DFT results

| Crystal | Space group | System | Functional | Result | experimental value |
|---|---|---|---|---|---|
| Rh3IrPt12 | P4/mmm, no. 123 | - | r²SCAN | shear modulus G 85.3 GPa; Young's modulus 230 GPa; Poisson's ratio ν 0.35; mass per unit volume 19.8 g/cm^3; bulk modulus B 258 GPa; elastic anisotropy (universal index) 0.26 | - |
| CuAlS2 | P63/mmc, no. 194 | -1.2% uniaxial deformation along [11-20] | PBEsol | cell volume per atom 18.1 Å³/atom | unstrained CuAlS2 (I-42d): volume = 18.38 Å³/atom (diffraction) |
| Ti5TaIn4 | P4/mmm, no. 123 | - | r²SCAN | largest local spin moment inside an integration sphere 0.89 μB | - |
| TiNb3In | C2/m, no. 12 | - | r²SCAN | reflectance (λ = 450 nm) 53 %; reflectance (λ = 550 nm) 58 %; reflectance (λ = 633 nm) 59 %; reflectance (λ = 650 nm) 59 % | - |